Calculated properties

Ta2NbN3 [Amm2]; PBEsol+DMFT; electronic heat capacity coefficient γ 0.468 mJ/(mol K²)
eulytine (Bi₄Si₃O₁₂); r²SCAN; isochoric heat capacity (50 K) 80 J/(mol K); isochoric heat capacity (100 K) 169 J/(mol K); isochoric heat capacity (200 K) 279 J/(mol K); isochoric heat capacity (298 K) 344 J/(mol K); isochoric heat capacity (600 K) 426 J/(mol K); isochoric heat capacity (1000 K) 454 J/(mol K) [experimental value: heat capacity 354.7 J/(mol K) (single crystal, 298 K)]
hexagonal Co₃Ni [P-6m2], -0.5% biaxial strain in the (0001) plane; PBEsol+DMFT; electronic heat capacity coefficient γ 55.16 mJ/(mol K²)
tetragonal Ti₄Fe₅Zn [P4/mmm]; r²SCAN; energy above hull 98 meV/atom; cohesive energy 4.49 eV/atom; states at Fermi level 0.51 per eV per atom; unenhanced Sommerfeld coefficient 12.1 mJ/(mol K²); density 6.61 g/cm³
cubic Y₃ScO [Pm-3m]; r²SCAN; energy above hull 97 meV/atom; cohesive energy 5.04 eV/atom; states at Fermi level 0.87 per eV per atom; unenhanced Sommerfeld coefficient 10.25 mJ/(mol K²); density 4.64 g/cm³
VMo3S7Se [P3m1], on the lattice of TaMo3S7Se; PBEsol+DMFT; electronic heat capacity coefficient γ 13.12 mJ/(mol K²)
Cr3Si-type Nb₃Al, at 3 GPa; PBEsol+DMFT; electronic heat capacity coefficient γ 19.904 mJ/(mol K²) [experimental value: Nb3Al (Pm-3n) at ambient pressure: Sommerfeld coefficient 31.808 mJ/(mol K²) (solid-state reacted powder, not annealed)]
Nb5V [Cmmm]; r²SCAN; energy above hull 34 meV/atom; cohesive energy 6.12 eV/atom; states at Fermi level 1.17 per eV per atom; unenhanced Sommerfeld coefficient 16.50 mJ/(mol K²); density 8.16 g/cm³